Simulation summary

r2SCAN predicts that Ta3N5 (Cmcm) has a thermal expansion at 300 K (a) of 5.0 ppm/K, a thermal expansion at 300 K (b) of 1.2 ppm/K and a thermal expansion at 300 K (c) of 5.9 ppm/K.
r2SCAN predicts that orthorhombic SrIrO3 has a thermal expansion at 300 K (a) of -8.3 ppm/K, a thermal expansion at 300 K (b) of 10.2 ppm/K and a thermal expansion at 300 K (c) of 18.0 ppm/K.
r2SCAN+rVV10 predicts that 2H-MoSe2 has a thermal expansion at 300 K (a) of 7.0 ppm/K, a thermal expansion at 300 K (b) of 7.0 ppm/K and a thermal expansion at 300 K (c) of 10.0 ppm/K. In the lab, it shows a linear thermal expansion coefficient of 7.2 10⁻⁶/K (in the basal plane, 293 to 1073 K, X-ray diffraction).
r2SCAN predicts that trigonal ZnS (No. 156) has a thermal expansion at 300 K (a) of 6.0 ppm/K, a thermal expansion at 300 K (b) of 6.0 ppm/K and a thermal expansion at 300 K (c) of 7.0 ppm/K. As measured, ZnS (P63mc) has a linear thermal expansion coefficient of 4.59 10⁻⁶/K (along c, 300 K, handbook value). As measured, ZnS (hexagonal, P63mc) has a linear thermal expansion coefficient of 6.5 10⁻⁶/K (in the basal plane).
r2SCAN+rVV10 gives beta-GaSe (No. 194) a thermal expansion at 300 K (a) of 8.4 ppm/K, a thermal expansion at 300 K (b) of 8.4 ppm/K and a thermal expansion at 300 K (c) of 12.1 ppm/K. As measured, GaSe (P-6m2) has a linear thermal expansion coefficient of 9.1 10⁻⁶/K (single crystal, in the basal plane, 300 K, Aliev 1972). As measured, GaSe (phase not stated) has a linear thermal expansion coefficient of 9.15 10⁻⁶/K (along c, 300 K).
r2SCAN gives orthorhombic NiGe (Pnma) a thermal expansion at 300 K (a) of 11.7 ppm/K, a thermal expansion at 300 K (b) of 6.5 ppm/K and a thermal expansion at 300 K (c) of 18.2 ppm/K.
r2SCAN+U gives beta-MnTe2O5 a thermal expansion at 300 K (a) of 0.9 ppm/K, a thermal expansion at 300 K (b) of 5.2 ppm/K and a thermal expansion at 300 K (c) of 19.0 ppm/K.
r2SCAN predicts that tetragonal MgZnS2 (No. 115) has a thermal expansion at 300 K (a) of 7.1 ppm/K, a thermal expansion at 300 K (b) of 7.1 ppm/K and a thermal expansion at 300 K (c) of 4.7 ppm/K.